{"formula": "neodymium niobate (NdNbO4)", "sg": "I41/amd, #141", "xc": "PET-OMat, quasi-harmonic to first order, at constant pressure (on a structure that the potential relaxed and DFT didn't)", "constant-pressure heat capacity at 300 K from a machine-learning potential [J/(mol K)]": 118.8}
{"formula": "BaPb3F8", "sg": "Pm-3m, #221", "xc": "DFT (PBEsol)", "direction-averaged optical dielectric constant": 3.133, "isobaric heat capacity at 300 K [J/(mol K)]": 299.6, "third-law entropy at 298.15 K [J/(mol K)]": 430.9, "polarization-averaged long-wavelength refractive index": 1.770, "birefringence (ne − no)": 0.000}
{"formula": "Y4Rh9Ge5", "sg": "R-3m, #166", "xc": "PBEsol, quasi-harmonic to first order, at constant pressure, with the electrons' part, if any", "isobaric heat capacity Cp at 300 K (PBEsol) [J/(mol K)]": 437}
{"formula": "cubic perovskite CaNiH3", "xc": "r²SCAN, harmonic", "ratio of upper to lower edge energy of the lowest-energy phonon gap with the r2SCAN meta-GGA (taken as 1 if gapless)": 2.69, "E_ZPE (r2SCAN) [meV/atom]": 120.7, "DFT (r2SCAN) vibrational entropy at T = 298 K [J/(mol K)]": 64.5, "molar heat capacity at constant volume at 298 K (harmonic, r²SCAN) [J/(mol K)]": 63.5, "frequency of the octahedral tilting phonon from r2SCAN (imaginary values given as negative) [cm⁻¹]": 695}
{"formula": "α-copper gallium oxide (CuGaO2)", "case": "at 15 GPa", "xc": "DFT (PBEsol)", "third-law entropy at 298.15 K [J/(mol K)]": 76.88, "experiment": "CuGaO2 (R-3m) at ambient pressure: standard entropy 83.3 J/(mol K) (298 K)"}
{"formula": "clathrate-I Ge19Sb4I4", "case": "element: Sb", "xc": "r²SCAN+rVV10, harmonic, at constant volume", "molar heat capacity at constant volume at 298 K (harmonic, r²SCAN) [J/(mol K)]": 634, "experiment": "Ge38Sb8I8 (clathrate, Pm-3n): heat capacity 1330 J/(mol K) (300 K)"}
{"formula": "LaAgSb2", "sg": "P4/nmm, #129", "case": "at 4 GPa", "xc": "PET-OMAD-S (machine-learned potential)", "lowest zone-centre optic mode frequency (negative when imaginary) [cm⁻¹]": 54.80, "orientation-averaged linear thermal expansion coefficient αL(300 K) [ppm/K]": 16.92, "Grüneisen γ(300 K)": 2.424, "isobaric heat capacity at 300 K [J/(mol K)]": 101.04, "third-law entropy at 298.15 K [J/(mol K)]": 176.12, "experiment": "LaAgSb2 (P4/nmm) at ambient pressure: linear thermal expansion coefficient 15 10⁻⁶/K (single crystal, 300 K, capacitive dilatometry of Bud'ko et al.)"}
{"formula": "KH", "sg": "Fm-3m", "xc": "PET-OMAD-S (machine-learned potential)", "remark": "doubtful", "orientation-averaged linear thermal expansion coefficient αL(300 K) [ppm/K]": 45.54, "Grüneisen γ(300 K)": 1.393, "isobaric heat capacity at 300 K [J/(mol K)]": 39.64, "third-law entropy at 298.15 K [J/(mol K)]": 52.50, "experiment": "linear thermal expansion coefficient 36 10⁻⁶/K (300 to 673 K), heat capacity 37.91 J/(mol K)"}
{"formula": "cubic nickel oxide (NiO)", "xc": "harmonic phonons (r²SCAN+U, with PBEsol+U's Born charges)", "ratio of upper to lower edge of the lowest phonon band gap (r2SCAN+U, 1 if no gap)": 1.03, "vibrational zero-point energy at the r2SCAN+U level [meV/atom]": 60.5, "r2SCAN+U vibrational entropy S_vib at 298 K [J/(mol K)]": 37.0, "r2SCAN+U harmonic constant-volume heat capacity at 298 K [J/(mol K)]": 40.2, "experiment": "standard entropy 38 J/(mol K) (cubic, 298 K), heat capacity 44.12 J/(mol K) (295.94 K)"}
{"formula": "RbSrAs", "sg": "R-3m, #166", "case": "element: Sr", "xc": "a learned potential, harmonic, at constant volume, on a structure that the potential relaxed and DFT didn't", "lattice specific heat Cv at 298 K (harmonic phonons, ML potential) [J/(mol K)]": 73.2}
{"formula": "Ca2PbSnSe4", "sg": "Cmmm, #65", "xc": "r²SCAN+rVV10, harmonic", "ratio of upper to lower edge energy of the lowest-energy phonon gap with the r2SCAN meta-GGA (taken as 1 if gapless)": 1, "E_ZPE (r2SCAN) [meV/atom]": 21.7, "DFT (r2SCAN) vibrational entropy at T = 298 K [J/(mol K)]": 334.4}
{"formula": "La5S8I15", "sg": "Cm, #8", "xc": "a learned potential, harmonic, on a structure that the potential relaxed and DFT didn't", "MLIP ratio of the top to the bottom of the first phonon gap (1 if gapless)": 1.14, "MLIP zero-point energy E_ZPE [meV/atom]": 24.5, "vibrational contribution to the entropy at T = 298 K (ML potential) [J/(mol K)]": 1243}
{"formula": "GdCo3B2", "sg": "P6/mmm, #191", "xc": "PBEsol, harmonic", "edge ratio ν_high/ν_low of the lowest-frequency vibrational band gap calculated with PBEsol (1 if no gap opens)": 1.06, "zero-point vibrational energy calculated with PBEsol [meV/atom]": 54.6, "vibrational entropy at 298 K (PBEsol) [J/(mol K)]": 138.0}
{"formula": "B1 lead sulfide (PbS)", "case": "started as Pmmn", "xc": "DFT (PBEsol)", "orientation-averaged linear thermal expansion coefficient αL(300 K) [ppm/K]": 19.19, "isobaric heat capacity at 300 K [J/(mol K)]": 50.20, "third-law entropy at 298.15 K [J/(mol K)]": 89.48, "experiment": "linear thermal expansion coefficient 19 10⁻⁶/K (galena, 300 K), heat capacity 49.4 J/(mol K), standard entropy 91.2 J/(mol K) (298.15 K, evaluated compilation)"}
{"formula": "LiAlSi2O6", "sg": "I-4, #82", "xc": "r²SCAN+D4, harmonic", "ratio of upper to lower edge energy of the lowest-energy phonon gap with the r2SCAN meta-GGA (taken as 1 if gapless)": 1.09, "E_ZPE (r2SCAN) [meV/atom]": 97.4, "DFT (r2SCAN) vibrational entropy at T = 298 K [J/(mol K)]": 134, "molar heat capacity at constant volume at 298 K (harmonic, r²SCAN) [J/(mol K)]": 154, "experiment": "Li2Al2Si4O12 (spodumene, C2/c): heat capacity 76 cal/(mol K) (298 K); LiAlSi2O6 (C2/c): standard entropy 129.3 J/(mol K) (298.15 K, evaluated compilation)"}
{"formula": "fluorite calcium fluoride (CaF2)", "xc": "r²SCAN, harmonic", "ratio of upper to lower edge energy of the lowest-energy phonon gap with the r2SCAN meta-GGA (taken as 1 if gapless)": 1, "E_ZPE (r2SCAN) [meV/atom]": 48.2, "DFT (r2SCAN) vibrational entropy at T = 298 K [J/(mol K)]": 67.8, "experiment": "standard entropy 68.87 J/(mol K) (fluorite, 298.15 K)"}
{"formula": "InGaN2", "sg": "P-4m2, #115", "xc": "DFT (PBEsol)", "lowest zone-centre optic mode frequency (negative when imaginary) [cm⁻¹]": 146.0, "orientation-averaged linear thermal expansion coefficient αL(300 K) [ppm/K]": 4.051, "Grüneisen γ(300 K)": 0.817, "isobaric heat capacity at 300 K [J/(mol K)]": 75.52, "third-law entropy at 298.15 K [J/(mol K)]": 79.24}
{"formula": "half-Heusler LuPdSb", "xc": "PET-OMAD-S (machine-learned potential)", "lowest zone-centre optic mode frequency (negative when imaginary) [cm⁻¹]": 138.0, "orientation-averaged linear thermal expansion coefficient αL(300 K) [ppm/K]": 13.22, "Grüneisen γ(300 K)": 2.088, "isobaric heat capacity at 300 K [J/(mol K)]": 74.43, "third-law entropy at 298.15 K [J/(mol K)]": 121.68}
{"formula": "hexagonal La2O3", "sg": "P-3m1", "xc": "DFT (PBEsol)", "lowest zone-centre optic mode frequency (negative when imaginary) [cm⁻¹]": 103.9, "orientation-averaged linear thermal expansion coefficient αL(300 K) [ppm/K]": 12.60, "linear thermal expansivity normal to the c-axis at 300 K [ppm/K]": 10.46, "linear expansion coefficient α∥c at 300 K [ppm/K]": 16.88, "Grüneisen γ(300 K)": 1.982, "isobaric heat capacity at 300 K [J/(mol K)]": 110.10, "experiment": "linear thermal expansion coefficient 11.9 10⁻⁶/K (298 to 1053 K), linear thermal expansion coefficient 11.9 10⁻⁶/K (hexagonal), linear thermal expansion coefficient 12.01 10⁻⁶/K (300 to 1273 K), heat capacity 108.8 J/(mol K) (298.15 K, evaluated compilation)"}
{"formula": "Cs2PtAs2", "sg": "Cmcm, #63", "case": "temperature: 600", "xc": "PET-OMat, anharmonic (SCPH), on a structure that the potential relaxed and DFT didn't", "lattice vibrational entropy at T = 600 K (SCPH, ML force field) [J/(mol K)]": 350.0, "SCPH stabilisation temperature with a machine-learned force field [K]": 0.0}
{"formula": "B2 YZn", "sg": "Pm-3m, #221", "xc": "PET-OMAD-S (machine-learned potential)", "orientation-averaged linear thermal expansion coefficient αL(300 K) [ppm/K]": 13.03, "Grüneisen γ(300 K)": 1.253, "isobaric heat capacity at 300 K [J/(mol K)]": 49.34, "third-law entropy at 298.15 K [J/(mol K)]": 85.08}
{"formula": "neodymium arsenate (NdAsO4)", "sg": "I41/amd, #141", "xc": "PET-OMat, quasi-harmonic to first order, at constant pressure (on a structure that the potential relaxed and DFT didn't)", "constant-pressure heat capacity at 300 K from a machine-learning potential [J/(mol K)]": 114.6}
{"formula": "YZrSb", "sg": "I4/mmm, #139", "xc": "PET-OMat, quasi-harmonic to first order, at constant pressure (on a structure that the potential relaxed and DFT didn't)", "constant-pressure heat capacity at 300 K from a machine-learning potential [J/(mol K)]": 73.2}
{"formula": "HfNiH3", "sg": "Cmcm, #63", "xc": "r²SCAN, harmonic", "DFT (r2SCAN) vibrational entropy at T = 298 K [J/(mol K)]": 74.5, "r2SCAN minimum phonon frequency ω_min over cell-doubling modes (< 0 if imaginary) [cm⁻¹]": 66, "r2SCAN wavenumber of the highest optical mode at Γ excluding the non-analytical term [cm⁻¹]": 1365, "phonon DOS centroid (r2SCAN) [cm⁻¹]": 720, "E_ZPE (r2SCAN) [meV/atom]": 133.8, "r²SCAN minimum phonon frequency (negative if imaginary, otherwise set to 0) [cm⁻¹]": 0}